At the r²SCAN+rVV10 with HSE06 band edges level, a Li-for-Cd substitution in orthorhombic Cs2CdSn3Se8 (P212121) (in the growth limit that most favours this defect) (remark: further charges may be stable) shows a defect formation energy of the 0 charge state for E_F at the valence band edge of 0.74 eV and a defect formation energy of the -1 charge state for E_F at the valence band edge of 1.56 eV.
According to r²SCAN, CaPd4Al8 (I4/mmm) has a 3d-projected local density of states at the Fermi level per eV per calcium atom of 0.36, a 4d-projected local density of states at the Fermi level per eV per palladium atom of 0.16 and a 3p-projected local density of states at the Fermi level per eV per aluminum atom of 0.22.
According to r²SCAN, trigonal BaHf(PO4)2 (P-3) (T/K = 300) has a median mean free path of heat-carrying phonons of 3.2 nm, a thermal-conductivity-weighted median phonon group velocity of 2.2 km/s and a median lifetime of heat-carrying phonons of 1.7 ps.
At the r²SCAN level, monoclinic Rb2AcYTe4 (P2/m) shows a D_calc of 5.063 g/cm3, a ⟨d_NN⟩ of 3.307 Å, a lattice parameter a of 8.160 Å, a b-axis lattice constant of 4.701 Å, a unit-cell parameter c of 8.944 Å and an angle β between the conventional lattice vectors a and c of 107.6 degrees.
According to r²SCAN, tetragonal MgHfN2 (I41/amd) has a mean on-site interatomic force constant (IFC) for Mg of 142 N/m, a mean on-site interatomic force constant (IFC) for Hf of 310 N/m and a mean on-site interatomic force constant (IFC) for N of 222 N/m.
At the r²SCAN level, hexagonal GdPt2In (P63/mmc) shows an imaginary part of the interband dielectric function at 3 eV of 11 and an imaginary part of the interband dielectric function at 5 eV of 8.8.
At the r²SCAN level, rhombohedral SrRhCuZn (R3m) shows a DOS at the Fermi level of 0.37 per eV per atom.
According to r²SCAN with HSE06 band edges, S on the Ge site in triclinic K3Ge(OH)S3·H2O (P-1) (at the chemical potentials of the host's decomposition phases) (remark: further charges may be stable) has a formation energy with the Fermi level at midgap of 3.51 eV.
At the r²SCAN+SOC level, tetragonal Pt5GaP (P4/mmm) (-3% [110] uniaxial strain) shows a density of states within about 0.2 eV of the Fermi energy of 0.182 states/eV per atom, a ΔE vs. the undeformed cell of 14.96 meV per atom and a uniaxial stress (tension positive) of -11.16 GPa.
According to r²SCAN, tetragonal MoPd2Ag (P4/mmm) has a Mo-site V_zz of 1.12 ×10²¹ V/m², a quadrupole asymmetry parameter for molybdenum of 0.00, a Mo quadrupolar coupling constant C_Q (absolute value) of 0.598 MHz, a highest NQR transition frequency for Mo of 0.179 MHz, a Pd-site V_zz of 0.28 ×10²¹ V/m² and a quadrupole asymmetry parameter for palladium of 0.00.
At the r²SCAN level, rhombohedral Ca3Ni6RuB2 (R-3m) shows a ħω_p of 2.83 eV, a √⟨v_F²⟩ of 2.36 ×10⁵ m/s, a λ × ρ_0 of 15.4 ×10⁻¹⁶ Ω m², a minimum plasma frequency of 2.56 eV, a highest plasma frequency ω_p in any direction of 3.30 eV and a ρλ product along the best axis of 11.3 ×10⁻¹⁶ Ω m².
At the r²SCAN level, tetragonal Cu3GeS4 (I-42m) shows a formation energy of -0.43 eV atom⁻¹.
According to r²SCAN+rVV10, triclinic BiGaTiS5 (P-1) has a D_calc of 4.45 g/cm3, a formation energy ΔE_cp relative to the most competing phases of 58 meV per atom and a cohesive energy of 4.14 eV atom⁻¹.
At the r²SCAN level, orthorhombic CaZnO2 (Pna21) shows a highest electromechanical coupling k² in the thickness-shear mode of 80.2 %, a max. e31,f (clamped film) of 4.18 C/m² and a max. energy harvesting FoM of 80.7 GPa.
According to r²SCAN, the (102) surface plane of high-temperature Ru2Ge3 (terminated by Ge over Ge and 2 Ru) has a vacuum work function of 4.52 eV.
According to LDA+U, rhombohedral MgLa2HfO6 (R-3) has a m_h* (harmonic average over directions) of 1.041 m_e.
At the vdW-DF2 level, Ti2PBi (P63/mmc) shows a stiffness matrix element C33 of 137.2 GPa, a stiffness matrix element C44 of 68.80 GPa, a Poisson's ratio (Voigt–Reuss–Hill average) of 0.255, a longitudinal acoustic velocity (polycrystalline average) of 4.712 km/s, an isotropic aggregate V_S of 2.701 km/s and an elastic-constant Debye temperature T_D of 326.2 K.
At the r²SCAN+U level, monoclinic KUCl4 (C2/c) shows an electron effective mass along the c axis of 0.11 m_e.
According to r²SCAN+U, monoclinic KCr(C2O4)2·2H2O (C2/m) has an average spin moment per Cr atom including induced moments of 3 μB.
At the LDA level, L10 CoPt shows a net magnetic moment μ of 1.04 μB per atom. In experiments on it, the net moment is 1.2 μB/atom.
According to r²SCAN with HSE06 band edges, YZn/6H-SiC(0001) (remark: this method failed its lab check) has an n-type barrier height of 0.60 eV and a p-type barrier height of 2.31 eV.
According to r²SCAN, monoclinic Ba8Sn2Ge (C2/m) has an average volume per atom of 45.5 Å³/atom.
According to LDA, monoclinic SrCaAl2Si2O8F2 (C2) (remark: doubtful: it includes the strain energy of another functional's geometry) has a formation energy of -3.46 eV atom⁻¹.
At the r²SCAN+rVV10 level, monoclinic AgI2Br (P21/c) shows a cohesive energy of 2.06 eV atom⁻¹, a D_calc of 5.48 g/cm3 and a SOC-corrected formation energy of -0.169 eV atom⁻¹.